First-principles data

- Ag$_{2}$Zn$_{3}$Al$_{3}$ (R32): r²SCAN energy above hull 46 meV/atom, cohesive energy 2.60 eV/atom, states at Fermi level 0.19 per eV per atom, unenhanced Sommerfeld coefficient 3.52 mJ/(mol K²), density 6.47 g/cm³
- Co$_{7}$Pt (Fm$\bar{3}$m), biaxial ε$_{∥}$ = +2%, (001) plane: PBEsol+DMFT electronic heat capacity coefficient γ 128.48 mJ/(mol K²)
- Pt$_{3}$Ni$_{4}$Cu (I4/mmm), external pressure of 5 GPa: PBEsol+DMFT electronic heat capacity coefficient γ 51.872 mJ/(mol K²)
- clinopyroxene MgGeO$_{3}$: r²SCAN volume at 300 K 11.01 Å³/atom, density at 300 K 4.37 g/cm³, static bulk modulus 124 GPa, bulk modulus at 0 K 119 GPa, bulk modulus at 300 K 116 GPa, heat capacity at constant pressure at 300 K 90.0 J/(mol K) [experiment: volume 10.88 Å³/atom (293 K, diffraction), bulk modulus 131 GPa (high-clinoenstatite, elastic wave velocity); MgGeO3 (ilmenite, R-3): density 4.97 g/cm³]
- ordered Zr$_{0.5}$Ti$_{0.5}$Zn$_{2}$ (F$\bar{4}$3m), biaxial ε$_{∥}$ = +1.5%, (001) plane: PBEsol+DMFT electronic heat capacity coefficient γ 19.326 mJ/(mol K²)
- VW (Imma), (001) surface plane, 4.3-Å-thick slab: PBEsol+DMFT electronic heat capacity coefficient γ 8.808 mJ/(mol K²)
- LaAgGa$_{3}$ (I$\bar{4}$m2): r²SCAN energy above hull 0.0 meV/atom, cohesive energy 3.64 eV/atom, states at Fermi level 0.27 per eV per atom, unenhanced Sommerfeld coefficient 3.20 mJ/(mol K²), density 7.41 g/cm³
- Ta3S4 (P63/m): r²SCAN isochoric heat capacity (50 K) 34.3 J/(mol K), isochoric heat capacity (100 K) 81.2 J/(mol K), isochoric heat capacity (200 K) 135.8 J/(mol K), isochoric heat capacity (298 K) 154.7 J/(mol K), isochoric heat capacity (600 K) 169.4 J/(mol K), isochoric heat capacity (1000 K) 172.9 J/(mol K)